Calculated properties

* Ti4AsTe5 (space group C2/m): r²SCAN maximum ρλ over the transport axes 106 ×10⁻¹⁶ Ω m²
* Y10Ga3Sb3 (space group P-62m): r²SCAN net spin magnetisation including spin-orbit coupling 1.18 μB per formula unit
* CrSn2(011) surface (space group Fddd), top layer Sn, then Cr: r²SCAN displacement of surface tin atoms away from the middle of the slab -0.09 Å
* NaHg2O2I (space group P6222): r²SCAN slope of E_g versus pressure 18.6 meV/GPa, calculated dE_g/d ln V -0.64 eV, calculated dE_g^dir/d ln V 0.97 eV, incompressibility K 34.5 GPa
* tiemannite (mercuric selenide): r²SCAN isotropic modulus of rigidity 13.6 GPa, isotropic Young's modulus 37.5 GPa, Poisson coefficient ν in the isotropic approximation 0.375, single-crystal elastic constant C11 59.4 GPa, single-crystal elastic constant C12 45.3 GPa, single-crystal elastic constant C13 45.3 GPa; vs experimental value: shear modulus 14.8 GPa (isotropic average of measured elastic constants), Poisson's ratio 0.361 (isotropic average of measured elastic constants), C11 62.2 GPa (ultrasonic wave velocities), C12 44 GPa (cubic)
* CoMnN2(11-26) surface (space group R-3m): r²SCAN surface energy σ 1.83 J m-2
* SrPdSbO6 (space group P312): r²SCAN maximum ρλ over the transport axes 61.5 ×10⁻¹⁶ Ω m², spin polarization of the current -100 %
* MgLa3Ce3Sn (space group P-4m2), +1% biaxial strain in the (110) plane: SevenNet-l3i5 (machine-learned potential) atomic volume 30.6 Å³/atom
* fibrous red elemental phosphorus: r²SCAN+rVV10 m_e* 1.10 m_0; vs experimental value: P (black phosphorus, Cmce): electron mass 0.33 m_e (single crystal, cyclotron mass, field perpendicular to ac plane, 10.4 meV, cyclotron resonance)
* Ba3RuO6 (space group C2/m): r²SCAN net magnetization 0.20 μB/atom
* Zr2CoNi (space group P21/m), +0.5% biaxial strain in the (001) plane: MACE-MPA-0 (machine-learned potential) lowest q = 0 optical phonon frequency ν_opt (minus sign if imaginary) 71.25 cm^-1
* SrPtGe (space group P213), holes: r²SCAN + SOC (remark: The undoped crystal's own electrons and holes change the coefficient by 10 μV/K or more up to 10²¹ per cm³ at 300 K, up to 10²¹ at 600 K and up to 10²¹ at 900 K, and the second set's often at heavier doping and lower temperature too. Those values hang on the overlap, and on giving electrons and holes the same relaxation time. HSE06 gives these bands no gap) Seebeck coefficient at 600 K and a carrier concentration of 1e+18 cm⁻³ 14 uV/K, Seebeck coefficient at 600 K and a carrier concentration of 1e+19 cm⁻³ 14 uV/K, Seebeck coefficient at 600 K and a carrier concentration of 1e+20 cm⁻³ 14 uV/K, Seebeck coefficient at 600 K and a carrier concentration of 1e+21 cm⁻³ 14 uV/K
* MoNi2Pd (space group P4/mmm): r²SCAN interband imaginary permittivity ε″ at 0.5 eV 91, interband imaginary permittivity ε″ at 0.75 eV 79, interband imaginary permittivity ε″ at 1 eV 64, interband imaginary permittivity ε″ at 1.25 eV 41, interband imaginary permittivity ε″ at 1.5 eV 34, interband imaginary permittivity ε″ at 2 eV 29
* CsXeF7 (space group P213): r²SCAN electron Fröhlich parameter α_e 37.9, average longitudinal optical (LO) phonon energy 26 meV
* In2SiTe(110) surface (space group I-42d): r²SCAN+rVV10 valence band maximum below the vacuum level 4.97 eV
* Fe2Co3Si (space group Cmmm): r²SCAN volume-normalized absorption cross section of a small nanosphere in water (400–700 nm) 12 μm²/μm³, volume-normalized absorption cross section of a small nanosphere in water (700–1350 nm) 6.2 μm²/μm³
* PbAm2O2 (space group I4/mmm): r²SCAN volume-normalized absorption cross section of a small nanosphere in water (400–700 nm) 36 μm²/μm³, volume-normalized absorption cross section of a small nanosphere in water (700–1350 nm) 8.5 μm²/μm³
* Ni2Pt6Ga (space group C2/m): r²SCAN maximum ρλ over the transport axes 16.8 ×10⁻¹⁶ Ω m², spin polarization of the current 28 %
* C7H5O2I (space group P21): r²SCAN+rVV10 energy above the convex hull 301 meV per atom, cohesive energy 5.01 eV per atom, crystal density 2.38 g cm⁻³, formation energy E_f calculated with spin–orbit coupling (SOC) -0.156 eV per atom
* GaAl4Sb5 (space group Imm2), electrons as charge carriers: HSE06 + SOC Seebeck coefficient at 600 K and a carrier concentration of 1e+18 cm⁻³ -597 uV/K, Seebeck coefficient at 600 K and a carrier concentration of 1e+19 cm⁻³ -401 uV/K, Seebeck coefficient at 600 K and a carrier concentration of 1e+20 cm⁻³ -220 uV/K, Seebeck coefficient at 600 K and a carrier concentration of 1e+21 cm⁻³ -88 uV/K
* MnPd2Au3 (space group Fddd): r²SCAN principal EFG component V_zz at the Mn site 0.64 ×10²¹ V/m², η_Q(Mn) 0.47, size of the Mn NMR quadrupolar coupling C_Q 5.07 MHz, max. NQR freq. (Mn) 1.46 MHz, principal EFG component V_zz at the Pd site -2.48 ×10²¹ V/m², η_Q(Pd) 0.26
* iron(III) oxyfluoride (space group P21/c): r²SCAN T_N 774 K, magnetic ordering temperature in the mean-field approximation 1240 K, asymptotic Curie temperature -1350 K, total magnon bandwidth W_mag 141 meV, highest magnon speed 40 km/s; vs experimental value: FeOF (rutile, P42/mnm): Néel temperature 315 K (approximate, Mössbauer)
* Mg3ZnS4 (space group P-43m), substitutional Al on the Zn site (AlZn): HSE06 (+1/0) level relative to the valence band maximum 4.02 eV, donor ionization energy (+1/0) 0.08 eV, acceptor ionization energy (0/-1) 4.07 eV, (0/-1) level's depth below the conduction band minimum 0.03 eV
* Sc3Rh2Si3 (space group Cmcm): r²SCAN DOS at E_F 0.45 per eV per atom
* Ba2Ti6O13 (space group C2/m): r²SCAN+U and HSE06 high-frequency dielectric constant ε_∞ 6.14, ε_0 − ε_∞ 28.9, refr. index 2.48, birefringence δ 0.572, R (below E_g) 0.180, electronic polarizability 40.7 Å³ per formula unit
* AgHfSi2O7 (space group C2): HSE06 calculated minimum direct band gap 2.18 eV, calculated band gap in the presence of spin-orbit coupling 2.09 eV
* Hf2ZrNbS8 (space group Pm), neutral S vacancy (site 5 of 8), 24-atom cell: rVV10 DOS within ~0.4 eV of E_F 0.511 states/eV per atom
* Ag2MgSbS4 (space group I-4): r²SCAN+rVV10 DOS at E_F 0.26 per eV per atom
* non-crystalline Al0.4286N0.1429O0.4286, interstitial O (O(i)), mean over sites: HSE06 (remark: this method failed its lab check in oxides; a learned potential made the glass; only 1 of 6 sites gave a value) effective Hubbard correlation energy U of the defect in the 0 charge state 1.30 eV
* MgAl2Si2 (space group P-3m1), electrons: r²SCAN + SOC (remark: The undoped crystal's own electrons and holes change the coefficient by 10 μV/K or more up to 10²⁰ per cm³ at 300 K, up to 10²¹ at 600 K and up to 10²¹ at 900 K, and the second set's often at heavier doping and lower temperature too. Those values hang on the overlap, and on giving electrons and holes the same relaxation time. r2SCAN can close a real gap. HSE06 gives these bands no gap) highest power factor normalised by the relaxation time at room temperature 8.0 ×10¹⁰ W/(m K² s), highest power factor normalised by the relaxation time at 600 K 33 ×10¹⁰ W/(m K² s), highest power factor normalised by the relaxation time at 900 K 62 ×10¹⁰ W/(m K² s)
* calcium pyroselenite (space group Pbca), substitutional F on the O site (FO), site 8c at 0.1 0.52 0.18: r²SCAN with HSE06 band edges (remark: further charges may be stable) no-phonon line energy for electron trapping by the defect in charge state +1 2.67 eV, classical NMP barrier (e⁻ capture, initial charge state +1) 0.07 eV
* non-crystalline B30C56N14 (2.801 g/cc): r²SCAN+rVV10 (remark: a learned potential made the glass) pressure in the simulation cell 8.3 GPa